{"formula": "TbMnO3", "sg": "Pnma", "measured": "volume 11.49 Å³/atom (diffraction)", "xc": "r2SCAN+U", "volume per atom [Å³/atom]": 11.4}
{"formula": "ScSb", "sg": "P63/mmc", "xc": "r2SCAN+rVV10", "elastic stiffness C11 [GPa]": 111, "elastic stiffness C12 [GPa]": 46.9, "elastic stiffness C13 [GPa]": 50.6, "elastic stiffness C33 [GPa]": 140, "elastic stiffness C44 [GPa]": 64.7}
{"formula": "KBr2Cl", "sg": "Cm", "xc": "r2SCAN+rVV10", "volume per atom [Å³/atom]": 31.7}
{"formula": "Mg/GaN (0001)", "xc": "r2SCAN meta-GGA", "interface energy [J/m^2]": -0.89}
{"formula": "Pt2ZrMgSr", "sg": "I-4m2", "xc": "r2SCAN meta-GGA", "worst-axis ρ0λ [×10⁻¹⁶ Ω m²]": 20.5}
{"formula": "MnF2", "sg": "P63mc", "measured": "MnF2 (P42/mnm): formation enthalpy -189 kcal/mol (single crystal, 298 K)", "xc": "r2SCAN+U", "heat of formation [eV/atom]": -2.87}
{"formula": "Re2U2C3", "sg": "C2/m", "xc": "r2SCAN meta-GGA", "elastic stiffness C11 [GPa]": 367, "elastic stiffness C12 [GPa]": 137, "elastic stiffness C13 [GPa]": 147, "elastic stiffness C22 [GPa]": 311, "elastic stiffness C23 [GPa]": 45.2, "elastic stiffness C33 [GPa]": 270}
{"formula": "TiTaMo4", "sg": "Cmmm", "xc": "DFT-LDA", "average DOS within approximately ±0.2 eV of the Fermi level [states/eV per atom]": 0.567}
{"formula": "delafossite InCuO2", "sg": "R-3m", "case": "iron dopant on an indium site, sublattice concentration 1/7", "xc": "Hartree-Fock", "total spin magnetic moment of the cell [μB]": 5, "largest single-site spin moment (m_max) [μB]": 4.649}
{"formula": "Si in Al at 650 K", "xc": "r2SCAN meta-GGA", "Gibbs energy of GB segregation [eV]": -0.309, "strongest segregation energy [eV]": -0.355, "solute misfit volume [Å3]": -2.279}
{"formula": "C2H8AuClN4S2", "sg": "C2/c", "xc": "r2SCAN+rVV10", "number of electrons in occupied 5d states per Au atom": 9.6, "occupied Au 5d band center relative to the valence band maximum [eV]": -2.81, "number of electrons in occupied 2p states per C atom": 1.9, "occupied C 2p band center relative to the valence band maximum [eV]": -6.69, "number of electrons in occupied 2p states per N atom": 4.1, "occupied N 2p band center relative to the valence band maximum [eV]": -6.50}
{"formula": "Ru3HfBa4O12", "sg": "R-3m", "xc": "r2SCAN meta-GGA", "formation energy relative to the convex hull [meV per atom]": 0.0, "cohesive energy per atom [eV/atom]": 5.83, "density ρ [g cm⁻³]": 7.25, "formation enthalpy with spin-orbit coupling [eV/atom]": -2.456}
{"formula": "Y2CaTe4", "sg": "P2/m", "xc": "r2SCAN+rVV10", "formation energy relative to the convex hull [meV per atom]": 13, "cohesive energy per atom [eV/atom]": 4.73, "density ρ [g cm⁻³]": 5.06, "formation enthalpy with spin-orbit coupling [eV/atom]": -1.732}
{"formula": "Hf3Rh2Sn3", "sg": "P-62m", "xc": "r2SCAN meta-GGA", "bare intraband plasma frequency ħω_p [eV]": 3.45, "smallest principal Drude plasma energy ħω_p [eV]": 2.99, "first (lowest) plasmon energy [eV]": 16.26, "negative of the ratio of the real to the imaginary part of the permittivity at 633 nm": 0.04, "absorptance averaged over the solar spectrum in the opaque limit [%]": 41, "VLT (10 nm film) [%]": 23}
{"formula": "AsHSe2", "sg": "P-1", "xc": "r2SCAN+rVV10", "formation energy relative to the convex hull [meV per atom]": 41, "cohesive energy per atom [eV/atom]": 2.75, "density ρ [g cm⁻³]": 4.38}
{"formula": "CuPt2Zn", "sg": "I-4m2", "xc": "MS2", "heat of formation [eV/atom]": -0.25}
{"formula": "CrCo5P", "sg": "P4/mmm", "xc": "r2SCAN meta-GGA", "400–700 nm absorption cross section per volume of a sphere in water in the small-particle limit [μm²/μm³]": 11, "700–1350 nm absorption cross section per volume of a sphere in water in the small-particle limit [μm²/μm³]": 3.3}
{"formula": "ZrSe2", "sg": "C2/m", "xc": "DFT (PBEsol)", "volume per atom [Å³/atom]": 24.8}
{"formula": "Os2CoBa4O12", "sg": "R-3m", "xc": "HSE06 hybrid DFT", "calculated energy gap [eV]": 0.69}
{"formula": "BiPd15Fe4", "sg": "P4/mmm", "xc": "r2SCAN meta-GGA", "number of electrons in occupied 3d states per Fe atom": 6.3, "iron 3d band centre (filled states only, Fermi level at zero) [eV]": -4.21, "number of electrons in occupied 4d states per Pd atom": 9.3, "palladium 4d band centre (filled states only, Fermi level at zero) [eV]": -2.95, "number of electrons in occupied 6s states per Bi atom": 1.7, "bismuth 6s band centre (filled states only, Fermi level at zero) [eV]": -11.36}
{"formula": "MgTe2", "sg": "Pnnm", "xc": "G0W0 with spin-orbit coupling", "calculated energy gap [eV]": 1.79}
{"formula": "Zn6Au2Rh", "sg": "C2/m", "xc": "r2SCAN meta-GGA", "electronic density of states at the Fermi level N(EF) [per eV per atom]": 0.23}
{"formula": "CeAgP4O12", "sg": "P21/c", "xc": "r2SCAN+U", "number of electrons in occupied 3p states per P atom": 1.0, "occupied P 3p band center relative to the valence band maximum [eV]": -7.69, "number of electrons in occupied 2p states per O atom": 4.7, "occupied O 2p band center relative to the valence band maximum [eV]": -5.40}
{"formula": "Al12O17", "sg": "P63/mmc", "xc": "HSE06 hybrid DFT", "calculated direct gap Eg^dir [eV]": 4.52, "density ρ [g cm⁻³]": 3.21, "energy relative to competing phases [meV per atom]": 112}